KPbTiTaO6 (P4/mmm) by DFT (r2SCAN) => volume 12.5 Å³/atom
Ru2Zn3Sn2 (Pnma) by DFT (r2SCAN) => volume 16.7 Å³/atom; vs experimental value: volume = 16.77 Å³/atom (293 K, diffraction)
Na2(HF2)F2 (P2/m) by DFT (r2SCAN) => volume 13.0 Å³/atom
Mg2NbPd3 (P4/mmm), +1% biaxial strain in the (100) plane by vdW-DF => volume 17.0 Å³/atom
RbPrSiTe4 (P2_1/m) by r2SCAN+rVV10 => volume 36.3 Å³/atom
AlB2-type VB2 (P6/mmm), +3% strain applied along the [0001] axis by DFT (PBEsol) => volume 7.8 Å³/atom; vs experimental value: unstrained VB2 (P6/mmm): volume = 7.93 Å³/atom (295 K, diffraction)
La5Se4S (I4/mmm) by PET-OMAD-S (machine-learned potential) => volume 26.7 Å³/atom
YTe (P63/mmc) by r2SCAN+rVV10 => volume 29.3 Å³/atom; vs experimental value: YTe (Fm-3m): volume = 28.30 Å³/atom (diffraction)
AgSn3Cl7 (P2_1) by r2SCAN+rVV10 => volume 28.2 Å³/atom
FrCa2Ta3O10 (P4/mmm) by DFT (r2SCAN) => volume 14.8 Å³/atom
Sr2AgGe (Fm-3m) by DFT (r2SCAN) => volume 28.5 Å³/atom
La4AsP2Se (P2/m) by r2SCAN+rVV10 => volume 28.2 Å³/atom
In3Te2Se2 (C2/m) by r2SCAN+rVV10 => volume 27.9 Å³/atom
FeCo4Ni (P6/mmm) by DFT (PBEsol) => volume 10.7 Å³/atom
HfZrIn (P4/nmm) by rev-vdW-DF2 => volume 23.1 Å³/atom
Ti2Ni2Ag (P4/mbm) by DFT (r2SCAN) => volume 14.1 Å³/atom
Br (C2/m) by PET-MAD-S 1.6+D3(BJ) (machine-learned potential) => volume 33.0 Å³/atom; vs experimental value: Br (Cmce): volume = 32.25 Å³/atom (80 K, diffraction)
TaV3Ge2C2 (P3m1) by DFT (PBEsol) => volume 12.2 Å³/atom
Sc4BiS2 (Cmcm) by DFT (r2SCAN) => volume 20.9 Å³/atom
ordered CdTe0.75Se0.25 (P-43m), -1.6% (001) biaxial strain by bond-order (force field) => volume 31.8 Å³/atom
SrMg2ZnGe (I4mm) by DFT (r2SCAN) => volume 23.4 Å³/atom
zircon-type ScAsO4 (I41/amd) by DFT (r2SCAN) => volume 11.5 Å³/atom
BaTi6O12 (I4/m) by r2SCAN+U => volume 12.1 Å³/atom
Ba2Te2SeS (P1), -2.4% (001) biaxial strain by MS0 => volume 36.3 Å³/atom
Cd2Pb3Sn3S8 (Pmm2), +0.5% uniaxial strain along [100] by DFT (r2SCAN) => volume 24.4 Å³/atom
TiNbRuAl5 (P4/mmm) by DFT (PBEsol) => volume 15.2 Å³/atom
calciotantite (CaTa4O11) by BLYP => volume 13.5 Å³/atom; vs experimental value: volume = 12.84 Å³/atom (diffraction)
cubic CsPbF3 by DFT (r2SCAN) => volume 22.6 Å³/atom; vs experimental value: volume = 22.12 Å³/atom (diffraction)
SrCuInS3 (Cmcm), -1.5% uniaxial strain along [001] by DFT (r2SCAN) => volume 20.7 Å³/atom
SiO2 (P1), +2% strain applied along the [100] axis by DFT (r2SCAN) => volume 17.3 Å³/atom; vs experimental value: unstrained SiO2 (P1): volume = 14.74 Å³/atom (diffraction)
Tb2CoGe2 (C2/m) by DFT (r2SCAN) => volume 19.9 Å³/atom
Zn2ScSn (P4/mmm) by PET-OMat-S (machine-learned potential) => volume 18.8 Å³/atom